Simulation summary

* La$_{3}$Al$_{3}$Si (space group Imm2, no. 44): r²SCAN bulk modulus 56 GPa
* La$_{2}$ZnPtO$_{6}$ (space group C2/m, no. 12): MACE-MPA-0 (machine-learned potential) bulk modulus 139 GPa
* Os$_{2}$B$_{3}$ (space group P6$_{3}$/mmc, no. 194): r²SCAN bulk modulus 345 GPa [measured: bulk modulus = 402 GPa (295 K, energy-dispersive XRD in a Paris-Edinburgh cell to 5.4 GPa)]
* Sr(OH)Br (space group C2/m): r²SCAN bulk modulus 28 GPa
* La$_{3}$HfBi$_{5}$ (space group P6$_{3}$/mcm, no. 193): r²SCAN bulk modulus 57 GPa
* Zr2PTe2 (space group R-3m): r2SCAN+D4 bulk modulus 40 GPa
* Mn3PtPdNi7 (space group Pmmm): SevenNet-l3i5 (machine-learned potential) bulk modulus 181 GPa
* InMoF$_{6}$ (space group R-3, no. 148): r2SCAN+U bulk modulus 24 GPa
* FeCr(PO$_{4}$)$_{2}$ (space group R3, no. 146): r2SCAN+U bulk modulus 161 GPa
* Ge2Pd2U (space group I4/mmm, No. 139): MACE-MPA-0 (machine-learned potential) bulk modulus 121 GPa
* SrYAg (space group I4mm, no. 107): r²SCAN bulk modulus 35 GPa
* ordered ZnTe$_{0.25}$Se$_{0.75}$ (space group R3m, no. 160): r²SCAN bulk modulus 60 GPa